Calculated properties

PET-OMAD-S (machine-learned potential) gives ReOs7 (space group P-6m2, hexagonal) a mean linear thermal expansion coefficient at 300 K of 4.596 10⁻⁶/K, a mean Grüneisen parameter at 300 K of 1.842, a heat capacity at constant pressure at 300 K of 190.32 J/(mol K) and an entropy at 298.15 K of 254.48 J/(mol K).

PET-OMAD-S (machine-learned potential) gives inverse perovskite Ti3InC a mean linear thermal expansion coefficient at 300 K of 7.552 10⁻⁶/K, a mean Grüneisen parameter at 300 K of 1.413, a heat capacity at constant pressure at 300 K of 105.95 J/(mol K) and an entropy at 298.15 K of 121.70 J/(mol K).

DFT (PBEsol) predicts that cubic TiC has a mean linear thermal expansion coefficient at 300 K of 5.485 10⁻⁶/K, a mean Grüneisen parameter at 300 K of 1.541, a heat capacity at constant pressure at 300 K of 34.22 J/(mol K) and an entropy at 298.15 K of 24.08 J/(mol K). In experiments on it, the linear thermal expansion coefficient is 7.4 10⁻⁶/K (mean value), the heat capacity is 8.04 cal/(mol K) (293 K) and the standard entropy is 24.27 J/(mol K) (298 K).

PET-OMAD-S (machine-learned potential) gives rock-salt RbCl (space group Fm-3m) a mean linear thermal expansion coefficient at 300 K of 37.81 10⁻⁶/K, a mean Grüneisen parameter at 300 K of 1.581, a heat capacity at constant pressure at 300 K of 51.66 J/(mol K) and an entropy at 298.15 K of 95.96 J/(mol K). In the lab, RbCl (Fm-3m) shows a linear thermal expansion coefficient of 40.2 10⁻⁶/K (295 K, compiled room-temperature measurements), a Grüneisen parameter of 1.57 (NaCl structure, 298 K, thermal expansion data), a heat capacity of 52.4 J/(mol K) (298.15 K, evaluated compilation) and a standard entropy of 95.9 J/(mol K) (B1, 298.15 K).

PET-OMAD-S (machine-learned potential) gives CaF2-type NiSi2 a mean linear thermal expansion coefficient at 300 K of 11.46 10⁻⁶/K, a mean Grüneisen parameter at 300 K of 1.966, a heat capacity at constant pressure at 300 K of 65.55 J/(mol K) and an entropy at 298.15 K of 64.17 J/(mol K). In experiments on it, the linear thermal expansion coefficient is 12.06 10⁻⁶/K and the standard entropy is 65.3 J/(mol K) (298 K).

DFT-LDA gives rock-salt KCl (space group Fm-3m) a mean linear thermal expansion coefficient at 300 K of 29.59 10⁻⁶/K, a mean Grüneisen parameter at 300 K of 1.527, a heat capacity at constant pressure at 300 K of 50.18 J/(mol K) and an entropy at 298.15 K of 78.00 J/(mol K). In experiments on it, the linear thermal expansion coefficient is 36.9 10⁻⁶/K (cubic, single crystal, temperature range uncertain), the Grüneisen parameter is 1.54 (298 K, from expansion), the heat capacity is 50.8 J/(mol K) (293 K) and the standard entropy is 82.59 J/(mol K) (sylvite, 298 K).

DFT (PBEsol) gives chalcopyrite CdSiAs2 (space group I-42d, tetragonal) a mean linear thermal expansion coefficient at 300 K of 4.677 10⁻⁶/K, a mean Grüneisen parameter at 300 K of 0.594, a heat capacity at constant pressure at 300 K of 91.24 J/(mol K) and an entropy at 298.15 K of 135.64 J/(mol K). Measurements on it find a standard entropy of 150.8 J/(mol K).

r2SCAN meta-GGA gives half-Heusler ScPtSb a mean linear thermal expansion coefficient at 300 K of 8.653 10⁻⁶/K, a mean Grüneisen parameter at 300 K of 1.766, a heat capacity at constant pressure at 300 K of 71.73 J/(mol K) and an entropy at 298.15 K of 103.62 J/(mol K).

DFT (PBEsol) gives rock-salt ZrP a mean linear thermal expansion coefficient at 300 K of 8.496 10⁻⁶/K, a mean Grüneisen parameter at 300 K of 1.809, a heat capacity at constant pressure at 300 K of 45.52 J/(mol K) and an entropy at 298.15 K of 53.16 J/(mol K).

DFT (PBEsol) gives K4CdP2 (space group R-3m) a mean linear thermal expansion coefficient at 300 K of 25.99 10⁻⁶/K, a thermal expansion coefficient across the c axis at 300 K of 34.32 10⁻⁶/K, a thermal expansion coefficient along the c axis at 300 K of 9.330 10⁻⁶/K, a mean Grüneisen parameter at 300 K of 1.208, a heat capacity at constant pressure at 300 K of 172.76 J/(mol K) and an entropy at 298.15 K of 298.06 J/(mol K).

PET-OMAD-S (machine-learned potential) gives Ge a mean linear thermal expansion coefficient at 300 K of 5.968 10⁻⁶/K, a mean Grüneisen parameter at 300 K of 0.671, a heat capacity at constant pressure at 300 K of 23.27 J/(mol K) and an entropy at 298.15 K of 32.93 J/(mol K). Experiment gives Ge (Fd-3m) a linear thermal expansion coefficient of 5.9 10⁻⁶/K (295 K), a Grüneisen parameter of 0.7 (single crystal, from expansion and compressibility), a heat capacity of 23.4 J/(mol K) (diamond, 298 K) and a standard entropy of 31.09 J/(mol K) (cubic, 298.15 K).

PET-OMAD-S (machine-learned potential) gives macedonite (PbTiO3) a mean linear thermal expansion coefficient at 300 K of 4.415 10⁻⁶/K, a mean Grüneisen parameter at 300 K of 0.201, a heat capacity at constant pressure at 300 K of 102.75 J/(mol K) and an entropy at 298.15 K of 126.80 J/(mol K). As measured, it has a linear thermal expansion coefficient of -6.63 10⁻⁶/K (298 to 763 K, mean coefficient of the unit-cell volume), a heat capacity of 106 J/(mol K) (single crystal, 298 K, DSC over 298-1273 K) and a standard entropy of 26.75 cal/(mol K) (distorted CaTiO3 type, 298 K).

r2SCAN meta-GGA predicts that ordered Ba0.5Ca2.5SiO (space group Imm2, orthorhombic) has a mean linear thermal expansion coefficient at 300 K of 12.89 10⁻⁶/K, a mean Grüneisen parameter at 300 K of 1.327, a heat capacity at constant pressure at 300 K of 115.95 J/(mol K) and an entropy at 298.15 K of 152.70 J/(mol K).

PET-OMAD-S (machine-learned potential) gives zircon (ZrSiO4) a mean linear thermal expansion coefficient at 300 K of 2.812 10⁻⁶/K, a mean Grüneisen parameter at 300 K of 0.684, a heat capacity at constant pressure at 300 K of 101.46 J/(mol K) and an entropy at 298.15 K of 87.00 J/(mol K). In the lab, it shows a linear thermal expansion coefficient of 4.2 10⁻⁶/K (zircon, 293 to 1273 K), a Grüneisen parameter of 1.071 (zircon, 298 K), a heat capacity of 98.8 J/(mol K) (zircon, 298 K) and a standard entropy of 84 J/(mol K) (zircon, 298 K).

PET-OMAD-S (machine-learned potential) predicts that cubic BaSi2 has a mean linear thermal expansion coefficient at 300 K of 12.08 10⁻⁶/K, a mean Grüneisen parameter at 300 K of 1.204, a heat capacity at constant pressure at 300 K of 69.63 J/(mol K) and an entropy at 298.15 K of 96.90 J/(mol K). When BaSi2 (Pnma) is measured, the linear thermal expansion coefficient is 8.2 10⁻⁶/K (293 to 923 K).

PET-OMAD-S (machine-learned potential) gives CsCl-type RhY a mean linear thermal expansion coefficient at 300 K of 10.62 10⁻⁶/K, a mean Grüneisen parameter at 300 K of 1.694, a heat capacity at constant pressure at 300 K of 49.06 J/(mol K) and an entropy at 298.15 K of 78.74 J/(mol K).